DFT results

crystal & space group & case & observed & theory & remark & result \\
\hline
As2SSe2 & R-3m, #166 & (0001) plane strained biaxially by -3% & - & CHGNet 0.3.0+D3(BJ) (machine-learned potential) & without LO-TO splitting & highest zone-center phonon frequency 264 cm⁻¹ \\
zinc-blende ZnTe & - & B_i diffusion, q = -1 & - & RPA+ on HSE06's orbitals & this method missed its lab check & migration barrier (in all three dimensions) 0.75 eV \\
LaZnIn2 & Cmcm, #63 & - & - & r²SCAN & - & resistivity times mean free path along worst axis 47.0 ×10⁻¹⁶ Ω m² \\
orthorhombic GeS & Pnma & +3.6% shear strain between [100] and [010] & unstrained GeS (Pnma): smallest direct gap 1.6 eV (single crystal, room-temperature absorption) & optB88-vdW & - & calculated smallest direct gap 1.038 eV \\
CsUWO6 & Imma & - & - & HSE06 & - & sizes of the largest moments within atomic spheres (U) 0.88 μB \\
BaTiNiP2 & I-4m2 & - & - & r²SCAN & - & electrons per atom (filled shells, P 3p) 4.2; band centre from the valence band top (filled shells, P 3p) -3.48 eV \\
MnCrS4 & P2/m & - & - & r²SCAN+rVV10 & - & reflectance (450 nm) 38 %; reflectance (550 nm) 35 %; reflectance (633 nm) 34 %; reflectance (650 nm) 34 % \\
W(110)/N-terminated ε-TaN-structured TaN(11−21) interface & - & - & - & r²SCAN+rVV10 & - & work of separation 3.87 J/m²; work of adhesion (at most twice the metal's surface energy) 3.87 J/m²; contact angle 90.6 degrees; spacing 1.18 Å \\
Ba2Ag2AsP & P-6m2 & - & - & r²SCAN with spin–orbit coupling & The undoped crystal's own electrons and holes change the coefficient by 10 μV/K or more up to 10¹⁸ per cm³ at 600 K and up to 10¹⁹ at 900 K, and the second set's often at heavier doping and lower temperature too. Those values hang on the gap, and on giving electrons and holes the same relaxation time. r2SCAN usually makes a gap too narrow. HSE06 gives these bands a gap of 0.74 eV & undoped conductivity over relaxation time (300 K) 0.00038 ×10¹⁸ per Ω m s; undoped conductivity over relaxation time (600 K) 0.099 ×10¹⁸ per Ω m s; undoped conductivity over relaxation time (900 K) 0.84 ×10¹⁸ per Ω m s \\
YAgOS & R-3m & - & - & r²SCAN & - & electron mass (in the ab plane) 0.50 m_e; electron mass (along c) 0.47 m_e \\
Ca2AlSi2 & P4/mbm & - & - & r²SCAN & - & field gradient Vzz (Ca) 1.12 ×10²¹ V/m²; field gradient's asymmetry (Ca) 0.02; quadrupole coupling size (Ca) 1.11 MHz; highest NQR line (Ca) 0.237 MHz; field gradient Vzz (Al) -0.65 ×10²¹ V/m²; field gradient's asymmetry (Al) 0.00 \\
KTl2MnBr6 & P-1, #2 & - & - & r²SCAN+U+rVV10 & - & mean electron effective mass 2.10 electron masses \\
wurtzite-stannite Ag2ZnSiS4 & - & self-trapped hole (STH) & - & r²SCAN & no self-trapped carrier was found & trapping energy 0.00 eV \\
a-SiO2/largely crystalline HfO2 with a layer of (Ge,Ti)O_x, Ge:Ti = 50:50 & - & - & - & r²SCAN & a learned potential made the glass & threshold shift -0.120 V; added thickness 2.604 Å; energy per cation from its crystalline oxide 0.274 eV \\
LiAg3F4 & Pmn21, #31 & - & - & r²SCAN & - & electron mass (along b) 0.55 m_e; electron mass (along a) 0.73 m_e; electron mass (along c) 0.82 m_e \\
beta-Ga2O3 & C2/m, #12 & silicon incorporated on the gallium sublattice adjacent to a vacancy on the oxygen sublattice & - & HSE06 & - & binding energy (positive if they attract) (Si_Ga(+1) + v_O(0) → Si_Ga–v_O(+1)) -1.07 eV \\
CsSn2Br5 & I4/mcm & electrons & - & HSE06 with spin–orbit coupling & - & highest power factor over relaxation time (300 K) 12 ×10¹⁰ W/(m K² s); highest power factor over relaxation time (600 K) 25 ×10¹⁰ W/(m K² s); highest power factor over relaxation time (900 K) 40 ×10¹⁰ W/(m K² s) \\
K2NiRhF6 & I4/mmm, #139 & - & - & r²SCAN+U & - & electron mass (in the ab plane) 0.91 m_e \\
YCuSi2 & P21/m & - & - & r²SCAN & - & plasma frequency 2.97 eV; rms Fermi velocity 5.98 ×10⁵ m/s; resistivity times mean free path 35.9 ×10⁻¹⁶ Ω m²; lowest plasma frequency 2.26 eV; highest plasma frequency 3.51 eV; resistivity times mean free path along best axis 26.7 ×10⁻¹⁶ Ω m² \\
Rb2CrSnCl6 & C2/m, #12 & - & - & r²SCAN+U+rVV10 & - & electron mass (along b) 3.5 m_e; electron mass (at 10° from c) 7.8 m_e; electron mass (at 10° from the normal to the bc plane) 44 m_e \\
Y2MnPd3Si4 & P-4m2 & - & - & r²SCAN & metallic, and in good metals electrons carry most of the heat & bulk over shear modulus 1.94; longitudinal sound speed 5.74 km/s; transverse sound speed 3.18 km/s; mean sound speed 3.54 km/s; Debye temperature 410 K; minimum lattice thermal conductivity 1.0 W/(m K) \\
InAsTe3 & P21/m, #11 & - & - & r²SCAN+rVV10 & - & electrons per atom (filled shells, As 4p) 3.0; band centre from the Fermi level (filled shells, As 4p) -3.90 eV; electrons per atom (filled shells, Te 5s) 1.8; band centre from the Fermi level (filled shells, Te 5s) -10.77 eV; electrons per atom (filled shells, Te 5p) 4.2; band centre from the Fermi level (filled shells, Te 5p) -2.35 eV \\
VCoSi & Pnma & +5.4% shear strain between [100] and [010] & - & PBEsol & - & density of states within about 0.4 eV of the Fermi level 0.756 states/eV per atom; energy relative to the unstrained cell 17.40 meV/atom; shear stress 8.782 GPa \\
LiAg3Ru2O6 & C2/m, #12 & calculated at 600 K & - & r²SCAN & - & lattice thermal conductivity (a) 2.8 W/(m K); lattice thermal conductivity (b) 2.8 W/(m K); lattice thermal conductivity (c) 6.5 W/(m K) \\
ordered CdTe0.5Se0.5 & R3m, #160 & - & CdTe0.5Se0.5 (alloy, wurtzite, P63mc): zone-centre LO phonon 194 cm⁻¹ (single crystal, 300 K, CdSe-like mode, average of A1 and E1, far-infrared reflectivity) & r²SCAN+rVV10 & - & highest phonon frequency 196 cm-1; highest longitudinal phonon frequency at gamma 196 cm-1; mean phonon frequency 111 cm-1; Debye temperature of the mean phonon frequency 213 K; widest phonon gap 8 cm-1; zero point energy 20.6 meV/atom \\
TiNbCo4Ag2 & P-4m2 & neutral Co vacancy (next to 4 Ag, 4 Co and 4 Nb), 32-atom cell, from the pure elements & - & PBEsol & - & formation energy 1.6 eV \\
ordered GaP0.875As0.125 & R3, #146 & - & - & HSE12s & - & calculated widest gap near the Fermi level 0.720 eV; calculated gap between filled and empty levels 0.720 eV \\
Rb2S5 & P212121 & (010) surface, ending in half a plane of Rb2S2 over S, S, S, RbS, RbS, S, S, S and Rb2S2, from the bulk band edges & - & HSE06 & - & surface electron affinity 2.3 eV \\
MnFePd4Ga2 & P4/mmm, #123 & - & - & r²SCAN with spin–orbit coupling & - & orbital moments (spins along c, Pd) 0.012 μB; orbital moments (spins along a, Pd) 0.013 μB \\
TmH3 & P63/mmc, #194 & titanium incorporated on the thulium sublattice, on 1 of 6 sublattice sites & - & HISS & - & density of states within about 0.4 eV of the Fermi level 0.083 states/eV per atom; spin polarisation near the Fermi level 51.12 %; net spin moment of the cell 10.53 μB; largest spin moment on one atom 1.966 μB \\
CaRhAl & Pnma & (201) surface & - & r²SCAN & - & work function 3.4 eV \\
La3Au3Bi4 & I-43d, #220 & (110) surface plane, terminated by a half-occupied layer of Bi over LaAu & - & r²SCAN+rVV10 & - & tensile surface stress averaged over directions 1.1 N/m \\